{"compound": "NiSnSbO6", "space_group": "C2/c", "method": "r2SCAN+U", "pressure coefficient of the band gap dE_g/dP [meV/GPa]": -25.1, "theoretical change in band gap per unit volumetric strain [eV]": 3.33, "theoretical change in the smallest direct energy gap per unit volumetric strain [eV]": 3.32, "log-log slope of magnetic moment versus volume": 0.13, "inverse volume compressibility [GPa]": 133}
{"compound": "K2UZrO6", "space_group": "Fm-3m", "method": "DFT (r2SCAN)", "bulk modulus [GPa]": 152}
{"compound": "GaCrTaO6", "space_group": "P42nm", "system": "(100) surface, ending in 3 O over GaCrTa", "method": "DFT (r2SCAN)", "E_vac − E_F [eV]": 6.63}
{"compound": "Ti2Fe3As2", "space_group": "R3m", "method": "DFT (r2SCAN)", "energy offset between the first and second valence bands [eV]": 0.00}
{"compound": "C10H8CuN10", "space_group": "P2_1/c", "method": "r2SCAN+rVV10 shifted to the HSE06 gap", "direct optical absorption onset E_onset at 1 μm⁻¹ [eV]": 3.71, "theoretical E_onset − E_g [eV]": 0.13, "direct optical absorption onset E_onset at 10 μm⁻¹ [eV]": 4.30, "589 nm absorption coefficient due to k-conserving transitions [per μm]": 0.00, "limiting efficiency of a 0.5-micrometre-thick solar cell based on the direct absorption spectrum [%]": 0.4}
{"compound": "Be(OH)2", "space_group": "P212121", "method": "DFT (r2SCAN)", "CBM effective mass [mₑ]": 0.54}
{"compound": "Ce2O3", "space_group": "P-3m1", "method": "r2SCAN+U", "per-axis rms displacement of Ce atoms from equilibrium at 0 K [Å]": 0.033, "per-axis rms displacement of O atoms from equilibrium at 0 K [Å]": 0.062}
{"compound": "MgHg2Se3", "space_group": "Imm2", "method": "r2SCAN+rVV10", "bulk modulus [GPa]": 52}
{"compound": "NaCl-type ThSb", "method": "r2SCAN+rVV10", "mean atomic volume [Å^3/atom]": 32.0, "experimental value": "volume 31.52 Å³/atom (diffraction)"}
{"compound": "Ca4MgS5", "space_group": "Immm", "system": "holes in the valence band", "method": "HSE06 with spin–orbit coupling", "Seebeck coefficient (1e+18 cm⁻³ doping, 900 K) [μV K⁻¹]": 697, "Seebeck coefficient (1e+19 cm⁻³ doping, 900 K) [μV K⁻¹]": 499, "Seebeck coefficient (1e+20 cm⁻³ doping, 900 K) [μV K⁻¹]": 305, "Seebeck coefficient (1e+21 cm⁻³ doping, 900 K) [μV K⁻¹]": 133}
{"compound": "NiF3", "space_group": "R-3", "method": "r2SCAN+U", "magnetic moment [μB per atom]": 0.25}
{"compound": "KHgAuSe2", "space_group": "P2/c", "method": "r2SCAN+rVV10", "electron DOS effective mass [mₑ]": 0.98, "conduction band effective density of states N_c at 300 K [cm^-3]": 2.4e+19, "E_CB2 − E_CB1 [eV]": 0.00, "hole effective mass [mₑ]": 0.71, "hole density-of-states effective mass [mₑ]": 0.71, "effective valence band density of states (300 K) [cm^-3]": 1.5e+19}
{"compound": "Zr2Co3Pt3", "space_group": "Pmmm", "method": "DFT (r2SCAN)", "D(E_F) [per eV per atom]": 0.30}
{"compound": "YS2Br2", "space_group": "P-1", "method": "r2SCAN+rVV10", "E above hull [meV atom⁻¹]": 57, "cohesive energy (E_coh) [eV/atom]": 4.18, "mass per unit volume [g/cm^3]": 3.33}
{"compound": "MoAlF6", "space_group": "Fm-3m", "method": "MACE-MPA-0 (machine-learned potential)", "bulk modulus [GPa]": 103}
{"compound": "LaCrC2", "space_group": "Amm2", "system": "external pressure of 8 GPa", "method": "OFR2", "magnetic moment [μB per atom]": 0.36}
{"compound": "Mg4ZnGa3", "space_group": "P4/mmm", "method": "DFT (r2SCAN)", "Zn 3d PDOS per atom integrated over occupied states": 10, "normalized first moment of the occupied Zn 3d projected density of states about E_F [eV]": -7.70, "Ga 4s PDOS per atom integrated over occupied states": 1.6, "normalized first moment of the occupied Ga 4s projected density of states about E_F [eV]": -6.10, "Ga 4p PDOS per atom integrated over occupied states": 3.0, "normalized first moment of the occupied Ga 4p projected density of states about E_F [eV]": -3.01}
{"compound": "K2Fe(CO3)2", "space_group": "C2/m", "method": "hybrid DFT (HSE06)", "theoretical E_g [eV]": 3.91}
{"compound": "LaCr3(BO3)4", "space_group": "R32", "method": "r2SCAN+U", "in-plane (ab) electron effective mass [mₑ]": 3.1, "electron mass parallel to the c-axis [mₑ]": 5.9}
{"compound": "Ag3Zn7Ga", "space_group": "P3m1", "method": "DFT (r2SCAN)", "bandwidth of hyperbolic dispersion [eV]": 0.00, "absorptive part ε_2 of the interband dielectric function averaged from 800 to 2500 nm": 71}
{"compound": "FrKCl2", "space_group": "R-3m", "method": "HSE06+BSE", "binding energy of the lowest Q = 0 exciton [eV]": 0.853, "photon energy of the first optically allowed exciton resonance [eV]": 4.941, "BSE refractive index at 589 nm": 1.733}
{"compound": "TiRhSi", "space_group": "Pnma", "method": "DFT (r2SCAN)", "Ti 3d PDOS at E_F (states/eV/Ti atom)": 1.49, "Rh 4d PDOS at E_F (states/eV/Rh atom)": 0.60, "Si 3p PDOS at E_F (states/eV/Si atom)": 0.27}
{"compound": "SrLaAuTeSe2", "space_group": "Cmcm", "method": "r2SCAN and r2SCAN+rVV10", "optical dielectric constant": 7.27, "ε_0 − ε_∞": 8.26, "real part of the refractive index": 2.70, "birefringence magnitude": 0.230, "below-gap reflectance": 0.211, "electronic part of the polarisability (α_el) [Å³ per formula unit]": 28.4}
{"compound": "Mg2NiNb2O8", "space_group": "C2/c", "method": "hybrid DFT (HSE06)", "theoretical E_g [eV]": 4.52}